DFT results

## vanadium zirconium carbide VZrC2 (P-6m2, #187), fixed VTaC2 cell
AM05 results
density of states N(E) averaged over approximately E_F ± 0.2 eV: 0.299 states/eV per atom
⟨v_F⟩: 4.580 10⁵ m/s

## tantalum disulphide, free-standing 2D crystal
DFT-PBE results
density of states N(E) averaged over approximately E_F ± 0.2 eV: 0.492 states/eV per atom

## rock-salt tantalum(IV) carbide, (001)-plane biaxial strain: +1%, cell clamped out of plane
DFT-PBEsol results
density of states N(E) averaged over approximately E_F ± 0.2 eV: 0.320 states/eV per atom
⟨v_F⟩: 9.443 10⁵ m/s
intraband plasma frequency ω_p (isotropic average): 8.191 eV
intraband plasma energy for polarisation parallel to the basal plane: 8.191 eV
unscreened plasma frequency along c: 8.189 eV
orientation-averaged ρλ product: 7.009 10⁻¹⁶ Ω m²
lab value: unstrained TaC (Fm-3m): plasma energy 7.9 eV (fit to optical phase data)

## β-brass (ZnCu) (Pm-3m)
DFT-PBE results
density of states N(E) averaged over approximately E_F ± 0.2 eV: 0.252 states/eV per atom
⟨v_F⟩: 12.85 10⁵ m/s
Hill-averaged shear modulus G_H: 33.29 GPa
Young's modulus (Voigt–Reuss–Hill average): 91.04 GPa
C11: 122.6 GPa
C12: 110.0 GPa
lab value: shear modulus 36.9 GPa (298 K, Hill average of single-crystal elastic constants, ultrasonic), C11 129 GPa (B2, single crystal, 298 K), C12 109.7 GPa (bcc, single crystal, ordered); ZnCu (bcc): Young's modulus 98.067 GPa (polycrystal)

## strontium monosilicide (Cmcm, #63), fixed BaSi cell
DFT-PBE results
density of states N(E) averaged over approximately E_F ± 0.2 eV: 0.401 states/eV per atom

## In2AlP2Sb (P3m1), on the lattice of Ga2AlP2Sb
DFT (LDA) results
density of states N(E) averaged over approximately E_F ± 0.2 eV: 0.127 states/eV per atom

## BeCu2S2 (I4/mmm)
DFT-PBEsol results
density of states N(E) averaged over approximately E_F ± 0.2 eV: 0.288 states/eV per atom

## L12 scandium trialuminide, +2.4% equibiaxial strain in (111)
DFT-r2SCAN results
density of states N(E) averaged over approximately E_F ± 0.2 eV: 0.324 states/eV per atom
⟨v_F⟩: 7.270 10⁵ m/s
intraband plasma frequency ω_p (isotropic average): 5.800 eV
intraband plasma energy for polarisation parallel to the basal plane: 5.791 eV
unscreened plasma frequency along c: 5.818 eV
orientation-averaged ρλ product: 13.10 10⁻¹⁶ Ω m²

## BaAu2S2 (I4/mmm)
DFT-PBEsol results
density of states N(E) averaged over approximately E_F ± 0.2 eV: 0.041 states/eV per atom

## Al-Ag compound AlAg (P4/nmm, #129), fixed TiAg cell
DFT-PBE results
density of states N(E) averaged over approximately E_F ± 0.2 eV: 0.399 states/eV per atom
⟨v_F⟩: 9.049 10⁵ m/s

## Hf5C4N (R-3m, #166), +1.2% equibiaxial strain in (0001)
DFT-PBEsol results
density of states N(E) averaged over approximately E_F ± 0.2 eV: 0.153 states/eV per atom
strain energy: 5.971 meV/atom
⟨σ_∥⟩ (tension positive): 6.581 GPa

## Ti-Au-Al compound TiAu2Al (Fm-3m, #225), fixed TiCu2Al cell
DFT (LDA) results
density of states N(E) averaged over approximately E_F ± 0.2 eV: 0.465 states/eV per atom
⟨v_F⟩: 5.497 10⁵ m/s

## yttrium nickel phosphide YNi2P2 (I4/mmm, #139)
DFT-PBEsol results
density of states N(E) averaged over approximately E_F ± 0.2 eV: 0.298 states/eV per atom
Hill-averaged shear modulus G_H: 93.59 GPa
Young's modulus (Voigt–Reuss–Hill average): 235.4 GPa
C11: 289.1 GPa
C12: 71.71 GPa
C13: 117.7 GPa

## AuCuAl2 (P3m1)
DFT-PBE results
remark: doubtful
density of states N(E) averaged over approximately E_F ± 0.2 eV: 0.272 states/eV per atom

## B2 ScAg (Pm-3m, #221)
DFT-PBE results
density of states N(E) averaged over approximately E_F ± 0.2 eV: 0.854 states/eV per atom
intraband plasma frequency ω_p (isotropic average): 4.798 eV
orientation-averaged ρλ product: 10.77 10⁻¹⁶ Ω m²

## tantalum niobium carbide TaNbC2 (P-6m2, #187)
DFT-PBEsol results
density of states N(E) averaged over approximately E_F ± 0.2 eV: 0.454 states/eV per atom
⟨v_F⟩: 5.968 10⁵ m/s
intraband plasma frequency ω_p (isotropic average): 6.376 eV
intraband plasma energy for polarisation parallel to the basal plane: 5.593 eV
unscreened plasma frequency along c: 7.705 eV
orientation-averaged ρλ product: 8.466 10⁻¹⁶ Ω m²